Simulation summary

| compound | space group | case | functional | remark | result | expt. |
|---|---|---|---|---|---|---|
| Sr3S2Se | P-3m1 | - | PET-OMAD-S (machine-learned potential) | - | min. optical phonon freq. at Γ (imag. as negative) 82.64 cm^-1; mean coefficient of linear thermal expansion at T = 300 K 13.41 10⁻⁶/K; linear thermal expansion coefficient perpendicular to the c axis at 300 K 12.56 10⁻⁶/K; linear expansion coefficient α∥c at 300 K 15.11 10⁻⁶/K; overall Grueneisen parameter (T = 300 K) 1.340; constant-pressure heat capacity (Cp) at 300 K 145.74 J/(mol K) | - |
| Zr₄Cr₂IrRh intermetallic | P4/mmm | with the lattice vectors of Nb₄Cr₂IrRh | PBEsol+DMFT | - | Sommerfeld constant 21.096 mJ/(mol K²) | - |
| Cu₂Sb with indium occupying 4 out of 8 antimony sites | - | - | r2SCAN meta-GGA | it fails the test of stability | volume change relative to the constituent elements -8.64 %; formation enthalpy 0.0260 eV/atom; energy above competing phases 0.11 eV/atom | - |
| Mg₁₄NiVO₁₆ (magnesium nickel vanadium oxide) | P4/mmm | - | r2SCAN+U | - | phonon contribution to the entropy (T = 50 K) 6 J/(mol K); phonon contribution to the entropy (T = 100 K) 48 J/(mol K); phonon contribution to the entropy (T = 200 K) 240 J/(mol K); phonon contribution to the entropy (T = 298 K) 445 J/(mol K); phonon contribution to the entropy (T = 600 K) 918 J/(mol K); phonon contribution to the entropy (T = 1000 K) 1309 J/(mol K) | - |
| rock-salt InP | Fm-3m | - | r2SCAN meta-GGA | - | mean coefficient of linear thermal expansion at T = 300 K 19.92 10⁻⁶/K; overall Grueneisen parameter (T = 300 K) 2.606; constant-pressure heat capacity (Cp) at 300 K 50.58 J/(mol K); entropy at 298.15 K 75.10 J/(mol K) | InP (F-43m): Grüneisen parameter 0.6 (high-temperature value, thermal expansion), heat capacity 45.12 J/(mol K) (300 K, calorimetry), standard entropy 62.1 J/(mol K) (298.15 K, adiabatic calorimetry); InP (cubic, F-43m): linear thermal expansion coefficient 4.5 10⁻⁶/K |
| magnesium iodate (Mg(IO3)2) | P2₁ | - | r2SCAN meta-GGA | - | phonon contribution to the entropy (T = 50 K) 18.9 J/(mol K); phonon contribution to the entropy (T = 100 K) 59.4 J/(mol K); phonon contribution to the entropy (T = 200 K) 136.8 J/(mol K); phonon contribution to the entropy (T = 298 K) 198.9 J/(mol K); phonon contribution to the entropy (T = 600 K) 332.1 J/(mol K); phonon contribution to the entropy (T = 1000 K) 441.0 J/(mol K) | - |
| rubidium hexaboride (RbB6) | Pm3̄m | - | r2SCAN, harmonic | - | ratio of upper to lower edge energy of the lowest-energy phonon gap with the r2SCAN meta-GGA (taken as 1 if gapless) 1.44; r2SCAN ZPE 100.7 meV/atom; DFT (r2SCAN) vibrational entropy at T = 298 K 81.2 J/(mol K) | - |
| NbMo₂Ge₆ (niobium molybdenum germanide) | C222 | - | r2SCAN meta-GGA | - | energy above hull (E_hull) 70 meV/atom; E_coh per atom 4.69 eV/atom; density of states at the Fermi level 0.39 per eV per atom; unenhanced Sommerfeld coefficient γ 8.28 mJ/(mol K²); crystal density 8.63 g/cc | - |
| SrCaSn2O6 | Pmn21 | - | r2SCAN meta-GGA | - | phonon contribution to the entropy (T = 50 K) 11 J/(mol K); phonon contribution to the entropy (T = 100 K) 50 J/(mol K); phonon contribution to the entropy (T = 200 K) 136 J/(mol K); phonon contribution to the entropy (T = 298 K) 209 J/(mol K); phonon contribution to the entropy (T = 600 K) 363 J/(mol K); phonon contribution to the entropy (T = 1000 K) 485 J/(mol K) | - |
| Fe₆Ge₂Si | P6̄2m | - | r2SCAN meta-GGA | - | phonon contribution to the entropy (T = 50 K) 16.2 J/(mol K); phonon contribution to the entropy (T = 100 K) 69.3 J/(mol K); phonon contribution to the entropy (T = 200 K) 173.7 J/(mol K); phonon contribution to the entropy (T = 298 K) 251.1 J/(mol K); phonon contribution to the entropy (T = 600 K) 399.6 J/(mol K); phonon contribution to the entropy (T = 1000 K) 512.1 J/(mol K) | - |
| AgAl₄ intermetallic | Immm | - | r2SCAN meta-GGA | - | energy above hull (E_hull) 48 meV/atom; E_coh per atom 3.42 eV/atom; density of states at the Fermi level 0.34 per eV per atom; unenhanced Sommerfeld coefficient γ 3.95 mJ/(mol K²); crystal density 4.40 g/cc | - |
| V₂S₃Se | Pm | with the lattice vectors of Mo₂S₃Se | PBEsol+DMFT | - | Sommerfeld constant 25.350 mJ/(mol K²) | - |
| SnZnCu₂SeS₃ | P1 | - | r2SCAN meta-GGA | - | phonon contribution to the entropy (T = 50 K) 34.4 J/(mol K); phonon contribution to the entropy (T = 100 K) 95.2 J/(mol K); phonon contribution to the entropy (T = 200 K) 196.0 J/(mol K); phonon contribution to the entropy (T = 298 K) 267.2 J/(mol K); phonon contribution to the entropy (T = 600 K) 400.8 J/(mol K); phonon contribution to the entropy (T = 1000 K) 500.8 J/(mol K) | - |
| La₃AgIn₃ intermetallic | C2/m | - | r2SCAN meta-GGA | - | energy above hull (E_hull) 33 meV/atom; E_coh per atom 3.70 eV/atom; density of states at the Fermi level 0.61 per eV per atom; unenhanced Sommerfeld coefficient γ 10.08 mJ/(mol K²); crystal density 6.79 g/cc | - |
| CuGa₂Si₂ (copper gallium silicide) | P3̄m1 | - | PET-MAD, harmonic, on a structure that the potential relaxed and DFT didn't | - | upper-to-lower edge frequency ratio of the lowest phonon band gap (machine-learning potential, 1 if no gap) 1; EZP (ML potential) 40.6 meV/atom; vibrational entropy at 298 K by a learned potential 147.0 J/(mol K) | - |
| ZnNi₂O₅ | C2/m | - | r2SCAN+U | - | energy above hull (E_hull) 217 meV/atom; density of states at the Fermi level 0.14 per eV per atom; unenhanced Sommerfeld coefficient γ 2.64 mJ/(mol K²); crystal density 4.22 g/cc | - |